Calculated properties

When orthorhombic Re3KO2N4 in Amm2 is calculated with r2SCAN+rVV10, the bulk modulus is 108 GPa.

We ran r2SCAN meta-GGA on TaMo2B4 in Immm and found that its bulk modulus is 322 GPa.

We ran r2SCAN meta-GGA on Zn2W3O8 in R3m and found that its bulk modulus is 161 GPa.

We ran DFT (PBEsol) on AlSb in F-43m and found that its bulk modulus is 54 GPa. Experimentally, it has a bulk modulus of 59.3 GPa (single crystal, 300 K).

We ran DFT (PBEsol) on AlB2-type TaB2 (pressure: 6 GPa) and found that its bulk modulus is 344 GPa. In the lab, TaB2 (AlB2-type hexagonal, P6/mmm) shows a bulk modulus of 336.3 GPa (powder, equation of state from high-pressure X-ray diffraction).

When L12 Rh3Ta is calculated with DFT (PBEsol), the bulk modulus is 294 GPa.

When hexagonal VNbMgB6 in P-6m2 is calculated with r2SCAN meta-GGA, the bulk modulus is 244 GPa.

We ran r2SCAN meta-GGA on Ti3Fe3Si2B in P-62m and found that its bulk modulus is 167 GPa.

When tetragonal HgK2O2 in I4/mmm is calculated with r2SCAN+rVV10, the bulk modulus is 37 GPa.

We ran DFT (PBE) on Mg3Ti2B10 in Cmmm and found that its bulk modulus is 186 GPa.

When hexagonal CsCl in P6_3/mmc is calculated with DFT (PBEsol), the bulk modulus is 11 GPa. In experiments on CsCl (Pm-3m), the bulk modulus is 18 GPa (static compression).

When antifluorite Rb2O in Fm-3m is calculated with r2SCAN meta-GGA, the bulk modulus is 28 GPa.

We ran r2SCAN meta-GGA on orthorhombic AlTi2ScC4 in Immm and found that its bulk modulus is 215 GPa.

We ran PET-OMAD-S (machine-learned potential) on α-Ta2C (pressure: 9 GPa) and found that its bulk modulus is 274 GPa.

When trigonal ZnHgCdTe3 in P3m1 is calculated with PET-OMAD-S (machine-learned potential), the bulk modulus is 43 GPa.

We ran SevenNet-l3i5 (machine-learned potential) on LiAgTaNbO6 in R3 and found that its bulk modulus is 90 GPa.

When tetragonal CuCaSe2 in P4/mmm is calculated with r2SCAN meta-GGA, the bulk modulus is 56 GPa.

When cubic Ba in Im-3m is calculated with PET-OMAD-S (machine-learned potential), the bulk modulus is 7 GPa. When it is measured, the bulk modulus is 10.3 GPa (300 K).

When ScZrTaB6 in P-6m2 is calculated with r2SCAN meta-GGA, the bulk modulus is 253 GPa.

We ran PET-OMat-S+D3(BJ) (machine-learned potential) on tetragonal ordered Sn0.5Ge0.5S2 in I4_1/a and found that its bulk modulus is 33 GPa.

When rhombohedral TiBaF6 in R-3m (with the lattice vectors of BaGeF6) is calculated with r2SCAN meta-GGA, the bulk modulus is 74 GPa.

When rutile GeO2 in P42/mnm is calculated with DFT (PBEsol), the bulk modulus is 230 GPa. In the lab, it shows a bulk modulus of 257.6 GPa (rutile structure, 298 K, adiabatic).

We ran DFT (PBEsol) on Al2PAs in P3m1 (+3.6% biaxial strain in the (0001) plane) and found that its bulk modulus is 62 GPa.

When MgS in F-43m is calculated with DFT (PBEsol), the bulk modulus is 58 GPa. When MgS (Fm-3m) is measured, the bulk modulus is 78.9 GPa (powder, high-pressure equation of state).

When KF in Fm-3m is calculated with DFT (PBEsol), the bulk modulus is 34 GPa. When KF (Fm-3m) is measured, the bulk modulus is 31.13 GPa (rock salt, 298 K, adiabatic, from single-crystal constants, ultrasonic pulse).

When α-MoB2 in P6/mmm is calculated with DFT (PBEsol), the bulk modulus is 321 GPa. In the lab, it shows a bulk modulus of 317 GPa (powder, synchrotron XRD in a diamond anvil cell to 32.1 GPa).

We ran DFT (PBEsol) on monoclinic Al5Co in P2/m and found that its bulk modulus is 112 GPa.

We ran DFT (PBEsol) on TaNbSi in P3m1 and found that its bulk modulus is 171 GPa.

When CePtSb in P63mc is calculated with r2SCAN meta-GGA, the bulk modulus is 88 GPa.

When cubic Ag3TlMg4 in Im-3m is calculated with DFT (PBEsol), the bulk modulus is 64 GPa.

We ran DFT (PBEsol) on tetragonal ordered Sc0.5Al0.5N in P4/mmm (+1.2% [110] uniaxial strain) and found that its bulk modulus is 221 GPa.

We ran DFT (PBE) on ReIr in Pmma and found that its bulk modulus is 374 GPa.